r2SCAN meta-GGA predicts that Ga$_{3}$Fe$_{2}$Ti$_{3}$ (P$\bar{6}$2m, #189) has a net spin moment of 0.22 μB/atom.

r2SCAN meta-GGA predicts that Sn$_{3}$Pd$_{2}$CoMg$_{3}$ (P$\bar{6}$2m, #189) has a net spin moment of 0.00 μB/atom.

DFT-LDA gives tetracobalt nitride (Pm$\bar{3}$m, #221) a net spin moment of 1.21 μB/atom.

r2SCAN meta-GGA predicts that NiAsO$_{2}$ (P2/c, #13) has a net spin moment of 0.00 μB/atom.

r2SCAN meta-GGA gives In$_{2}$ScY$_{2}$ (P4/mbm, #127) a net spin moment of 0.00 μB/atom.

r2SCAN meta-GGA predicts that AuTiSc$_{2}$O (P4/mmm, #123) has a net spin moment of 0.00 μB/atom.

r2SCAN+U predicts that W$_{2}$Fe$_{3}$Sr$_{5}$O$_{15}$ (I4/m, #87) has a net spin moment of 0.36 μB/atom.

r2SCAN+rVV10 gives ScC$_{3}$N$_{5}$ (Pmma, #51) a net spin moment of 0.00 μB/atom.

r2SCAN+rVV10 gives NpTlK$_{2}$Se$_{4}$ (P2/m, #10) a net spin moment of 0.00 μB/atom.

r2SCAN meta-GGA gives Ni$_{2}$Co$_{3}$Fe$_{3}$ (Immm, #71) a net spin moment of 1.95 μB/atom.

r2SCAN meta-GGA gives B2 cobalt aluminide (Pm$\bar{3}$m, #221) a net spin moment of 0.00 μB/atom.

r2SCAN meta-GGA predicts that MnCoF$_{6}$ (R$\bar{3}$, #148) has a net spin moment of 0.00 μB/atom.

r2SCAN meta-GGA predicts that RuNpSbH$_{2}$ (Cmcm, #63) has a net spin moment of 0.85 μB/atom.

r2SCAN meta-GGA predicts that Cu$_{4}$O$_{9}$As$_{2}$ (P$\bar{1}$, #2) has a net spin moment of 0.00 μB/atom.

r2SCAN meta-GGA predicts that V2O(PO4) (I41/amd) has a net spin moment of 0.62 μB/atom. In experiments on VP0.5O2.5 (alloy, C2/c), the saturation moment per atom is 0.0675 μB (2 K, magnetisation).

r2SCAN+U predicts that Fe$_{3}$MnBi$_{4}$O$_{12}$ (P1, #1) has a net spin moment of 0.05 μB/atom.

r2SCAN+U+rVV10 gives MoMgRbCl$_{6}$ (P312, #149) a net spin moment of 0.33 μB/atom.

r2SCAN meta-GGA predicts that Ni$_{12}$Fe$_{3}$Li (P4/mmm, #123) has a net spin moment of 1.07 μB/atom.